Calculated properties

formula, symmetry, experiment, theory, mean atomic volume [Å^3/atom]
chalcopyrite CuGaS2, I-42d, volume 18.75 Å³/atom (diffraction), PET-OMAD-S (machine-learned potential), 18.3
TaNbO2N2, P21, -, r²SCANh, 10.6